Formula	Symmetry	System	expt.	Functional	Remark	Result
Sc2RuCu2	I4/mmm	-	-	r²SCAN	metallic, and in good metals electrons carry most of the heat	K/G 2.09; speed of sound (longitudinal) 5.49 km/s; sound velocity vT (shear mode) 2.97 km/s; average acoustic velocity 3.31 km/s; Debye temperature θD 395 K; κph,min 1.0 W/m·K
potassium pentazolate	Pnma	-	-	r²SCAN	-	main component Vzz of the EFG tensor at K 1.22 ×10²¹ V/m²; EFG asymmetry parameter η at the K site 0.67; magnitude of e²qQ/h at the K site 1.78 MHz; position of the highest-frequency peak in the potassium NQR spectrum 0.955 MHz
TiRhAs	F-43m	[111] axis strained uniaxially by +1%	unstrained TiRhAs (Pnma): volume = 14.88 Å³/atom (diffraction)	PBEsol	-	volume 16.5 A^3/atom
K2Co(SeO4)2·6H2O	P21/c	-	-	r²SCAN+U	-	volume 11.1 A^3/atom
VCrCoGa	F-43m	-	-	r²SCAN	-	shortest Cr–Ga bond length 2.52 Å; shortest V–Co bond length 2.52 Å; shortest V–Cr bond length 2.52 Å
YTcRu	Cmcm	-	-	r²SCAN with the coupling to phonons	-	Sommerfeld coefficient γ (r2SCAN, SOC-corrected where applicable) 8.61 mJ/(mol K²)
CaW3O9	P2_1/m	-	-	r²SCAN+U	-	main component Vzz of the EFG tensor at Ca 2.78 ×10²¹ V/m²; EFG asymmetry parameter η at the Ca site 0.05; magnitude of e²qQ/h at the Ca site 2.74 MHz; position of the highest-frequency peak in the calcium NQR spectrum 0.587 MHz
Ba3(BO3)As	P6_3/mmc	As-on-O antisite defect (As_O)	-	r²SCAN with HSE06 band edges	-	no. of unpaired electrons for defect charge +2 1; no. of unpaired electrons for defect charge +1 0.00; no. of unpaired electrons for defect charge 0 1; no. of unpaired electrons for defect charge -1 0.00
Ti6AlPb	P-3m1	-	-	PBEsol	-	E_f -0.19 eV/atom
ordered Ta0.8Nb0.2Mn	P4/mmm	-	-	r²SCAN	-	reflectance at 450 nm 61 %; reflectance at 550 nm 61 %; reflectance at 633 nm 59 %; reflectance at 650 nm 59 %
Ta2V3Ru	R-3m	-	-	r²SCAN	-	Ta-5d N(EF) per eV per Ta atom 0.45; V-3d N(EF) per eV per V atom 0.83; Ru-4d N(EF) per eV per Ru atom 0.40
Mg2NiSn	F-43m	-	-	r²SCAN	-	net magnetization 0.00 Bohr magnetons per atom
Ca2MgIr3	P6_3/mmc	-	-	r²SCAN	-	magnitude of e²qQ/h at the Mg site 15.2 MHz; position of the highest-frequency peak in the magnesium NQR spectrum 4.56 MHz
Ge/Si0.15625Ge0.84375 on Si(001)	-	-	-	HSE06+SOC	-	conduction band step from the first layer to the second layer -0.079 eV; valence band step from the second layer to the first layer 0.176 eV; theoretical band gap Eg of the first layer 0.455 eV; theoretical band gap Eg of the second layer 0.552 eV
RhAlIn (In content 26.7%)	Pm-3m	randomly mixed alloy	-	r²SCAN	-	average Rh–Al nearest-neighbor distance 2.62 Å; average Rh–In nearest-neighbor distance 2.69 Å
Ba2YAlS5	Cmc2_1	-	-	r²SCAN+rVV10	-	Al a-axis RMS displacement at 298 K 0.092 Å; root mean square displacement (RMSD) of Al along the crystallographic b axis at 298 K 0.098 Å; √⟨u_c²⟩ of Al at 298 K 0.108 Å; S a-axis RMS displacement at 298 K 0.093 Å; root mean square displacement (RMSD) of S along the crystallographic b axis at 298 K 0.104 Å; √⟨u_c²⟩ of S at 298 K 0.106 Å
SrGa4(112)/rubidium iodate (11-20) junction	-	-	-	r²SCAN+rVV10	-	shortest nearest-neighbor distance across the interface 1.99 Å; interfacial dipole shift 0.17 eV
MnRhAs	P-62m	-	-	r²SCAN	-	C_abs/V of a small sphere in water (400–700 nm) 13 μm²/μm³; C_abs/V of a small sphere in water (700–1350 nm) 5.3 μm²/μm³
Cs3ScPu2Se6	C2/m	-	-	r²SCAN+rVV10	-	E_f -1.83 eV/atom
Ge3HfO8	P2/m	-	-	LDA	-	theoretical min. direct gap 1.597 eV
YOs	Pm-3m	-	-	r²SCAN	-	volume 19.7 A^3/atom
K4Cm2(CO3)3F4	C2	-	-	r²SCAN	-	ΔE_hull 0.0 meV/atom; cohesive energy 5.47 eV/atom; ρ_calc 4.60 g/cm3; M_tot 0.00 μB per formula unit; formation energy E_f calculated with spin–orbit coupling (SOC) -2.599 eV/atom
SrPd	Cmcm	-	-	r²SCAN+SOC	The undoped crystal's own electrons and holes change the coefficient by 10 μV/K or more up to 10²¹ per cm³ at 300 K, up to 10²¹ at 600 K and up to 10²¹ at 900 K, and the second set's often at heavier doping and lower temperature too. Those values, of which some even have their sign reversed, hang on the overlap, and on giving electrons and holes the same relaxation time	Seebeck coefficient S of the undoped material at 300 K -2 uV/K; Seebeck coefficient S of the undoped material at 600 K -14 uV/K; Seebeck coefficient S of the undoped material at 900 K -19 uV/K
Ti9Rh7Bi8	F-43m	-	-	r²SCAN+rVV10	-	volume 20.4 A^3/atom